Task: estimate the PBEsol result for WGeSi in I4mm.
Answer: volume 14 Å³/atom

Task: estimate the HSE06 result for ordered TlI0.25Cl0.75 in Im-3m.
Answer: calculated least direct gap 2.25 eV

Q: What does r2SCAN give for Hf4AgN3 in R-3m?
A: The bulk modulus is 198 GPa.

Q: What does HSE06 give for AuHg2S2F in C2?
A: The calculated least direct gap is 2.55 eV.

Task: estimate the r2SCAN+rVV10 result for α-beryllium dichloride.
Answer: density 2.04 g/cm³, energy above competing phases 16 meV/atom and cohesive energy 3.86 eV/atom
As measured, BeCl2 (Ibam) has a density of 1.9 g/cm³ (orthorhombic). As measured, BeCl2 (phase not stated) has a cohesive energy of 1058.1 kJ/mol (298 K, standard enthalpy of atomisation).

Task: estimate the r2SCANh result for Ba2YNbO6 in Fm-3m.
Answer: volume 15 Å³/atom
Measurements on it find a volume of 14.99 Å³/atom (diffraction).

Task: estimate the r2SCAN result for Ni4MgTh in F-43m.
Answer: magnetic moment 0.0 μB/atom

Task: estimate the PBEsol result for PdK2C2 in P-3m1.
Answer: share of the other modes' expansion at 300 K that stiffening modes cancel, by PBEsol 1 %

Task: estimate the LDA result for a (001) slab of stannous selenide (about 12 Å thick, with S for the outermost Se).
Answer: electron affinity 4.0 eV

Task: estimate the r2SCAN result for caesium metaborate in Cmc21 (remark: without LO-TO splitting).
Answer: highest zone-center phonon 1467 cm-1

Task: estimate the PBE result for LiNa2Sb in F-43m.
Answer: formation energy -0.5 eV/atom

Q: What does r2SCAN give for LiAgS in Cmc21?
A: The density is 3.52 g/cm³ and the cohesive energy is 3.21 eV/atom.